Computed values

Task: estimate the r2SCAN+rVV10 result for the Ba-In-Bi compound Ba5In4Bi5 in P4nc.
Answer: mean atomic volume 36.4 Å³ per atom

Q: What does DFT-r2SCAN give for the Th-Ir-Al compound ThIrAl in P-62m?
A: The number of 6d electrons per thorium atom in filled states is 2.8, the occupied Th 6d band center relative to the Fermi level is -2.89 eV, the number of 5f electrons per thorium atom in filled states is 0.6, the occupied Th 5f band center relative to the Fermi level is -2.04 eV, the number of 5d electrons per iridium atom in filled states is 7.9 and the occupied Ir 5d band center relative to the Fermi level is -2.99 eV.

Q: What does DFT-r2SCAN give for the (20-1) surface of Cu2UO2(PO4)2 in C2/m (ending in O over P, 2 O and O)?
A: The outward displacement of the outermost O atoms relative to the slab centre is -0.59 Å.

Task: estimate the RPA+ on HSE06's orbitals result for W hopping between interstitial positions in ordered In0.5Ga0.5As (ordered zinc-blende, q=+2, unpaired electrons: 2) (remark: The search reached its limit of time before it had tried every likely hop, so a lower path is likelier than usual; If the spin changes on the way, to 4 unpaired electrons, the barrier in HSE06 could be as low as 0.90 eV; The program warned of gap_may_close).
Answer: E_mig (within the (0 0 1) plane) 1.13 eV

Task: estimate the DFT-PBEsol result for a (110)-oriented surface of Zr-Pt-Al-Bi compound Zr2Pt2AlBi in I-42d (8.9 Å thin film).
Answer: work function φ 3.96 eV

Q: What does DFT-PBEsol give for the Au-Ag compound AuAg in I41/amd (starting from the I41/amd structure)?
A: The mean atomic volume is 16.8 Å³ per atom.

Task: estimate the DFT-r2SCAN result for the cesium rhodium fluoride CsRhF4 in P-1.
Answer: B/G 2.47, P-wave velocity VP 2.68 km/s, transverse wave speed cT 1.37 km/s, vm 1.54 km/s, Debye temp. 174 K and glass limit of κ_lat 0.43 W m-1 K-1

Task: estimate the r2SCAN+rVV10 result for Tl3BSeS2 in P21/m.
Answer: energy above the convex hull 28 meV/atom, cohesive energy (E_coh) 3.65 eV per atom, ρ 7.15 g/cc and formation energy with SOC -0.413 eV per atom

Q: What does DFT (LDA) give for NaCdIrH6 in F-43m (at 5 GPa)?
A: The lowest zone-center optical phonon frequency (negative if imaginary) is 95.00 1/cm.

Task: estimate the r2SCAN+rVV10 result for InSnSe3 in P-31m.
Answer: mean atoms-in-molecules (AIM) charge on In 1.19 e, mean atoms-in-molecules (AIM) charge on Sn 0.91 e and mean atoms-in-molecules (AIM) charge on Se -0.70 e

Task: estimate the DFT-r2SCAN result for the Mg-In-Al compound Mg7In2Al2 in C2/m.
Answer: abs(CQ) for Al 4.40 MHz and highest-frequency Al NQR line 1.32 MHz

Q: What does DFT-PBEsol give for the Hf-V-Pt compound Hf2V3Pt in R-3m (-0.75% uniaxial deformation along [0001]) (remark: without LO-TO splitting)?
A: The top zone-centre optical mode is 339 1/cm.

Q: What does DFT-HSE06 give for the cesium thulium fluoride Cs3TmF6 in P-1 (remark: 4f levels left out)?
A: The calculated E_gap is 8.18 eV.

Task: estimate the DFT-r2SCAN result for the Ca-Mg-Pt compound CaMgPt in Pnma.
Answer: Ca 3d projected DOS at the Fermi level (states/eV per Ca atom) 0.26 and Pt 5d projected DOS at the Fermi level (states/eV per Pt atom) 0.10

Task: estimate the r2SCAN+rVV10 result for ML arsenene supported on Ga(010) (remark: the sheet didn't stay whole).
Answer: work of adhesion W_adh for rigid separation 1.27 J m⁻², interlayer distance 2.39 Å, contact work function 4.91 eV and E_vac(with sheet) − E_vac(without sheet) -0.625 eV

Task: estimate the DFT-PBEsol result for the cadmium aluminum oxide CdAl2O4 in P21/m.
Answer: formation energy from the elements -2.52 eV per atom
As measured, CdAl2O4 (Fd-3m) has a formation enthalpy of -1917 kJ/mol (298 K, Kubaschewski's thermochemical tables).

Q: What does DFT-r2SCAN give for the Sr-Rh-Ir-Ga compound Sr2RhIrGa4 in Amm2?
A: The single-crystal elastic constant C44 is 20.0 GPa, the single-crystal elastic constant C55 is 30.0 GPa and the single-crystal elastic constant C66 is 54.5 GPa.

Task: estimate the DFT-r2SCAN result for Ca2Ag4Ga3Sn in P-4m2.
Answer: number of 4d electrons per silver atom in filled states 9.7, occupied Ag 4d band center relative to the Fermi level -5.39 eV, number of 4s electrons per gallium atom in filled states 1.5, occupied Ga 4s band center relative to the Fermi level -6.34 eV, number of 4p electrons per gallium atom in filled states 2.7 and occupied Ga 4p band center relative to the Fermi level -2.53 eV

Task: estimate the r2SCAN+U result for MnPO4 in Pnma.
Answer: formation energy from the elements -2.32 eV per atom

Q: What does MACE-MPA-0 (machine-learned potential) give for the Hf-Ti-In compound Hf3TiIn in Imm2 (+3% uniaxial deformation along [100])?
A: The strain energy is 3.602 meV/atom and the uniaxial tensile stress (negative in compression) is 1.608 GPa.

Task: estimate the DFT-r2SCAN result for a (10-11)-oriented surface of Sc-Co-Ir compound Sc2Co3Ir in R-3m (terminated by a half-occupied layer of Co, with Sc beneath).
Answer: local magnetic moment of the topmost Co atoms 2.01 Bohr magnetons

Task: estimate the r2SCAN0 result for the cesium silver bismuth fluoride CsAg7Bi8F32 in Immm.
Answer: ρ 7.07 g/cc and decomposition energy (negative if stable) 35 meV/atom

Task: estimate the DFT-r2SCAN result for a (112)-oriented surface of titanium tin oxide TiSn4O10 in P-1 (terminated by 5 O, with Ti2Sn8O10 beneath).
Answer: calculated surface gap 1.94 eV

Q: What does DFT-r2SCAN give for the strontium lanthanum oxide Sr2La2O5 in Cmcm?
A: The magnetization M is 0.00 Bohr magnetons per atom.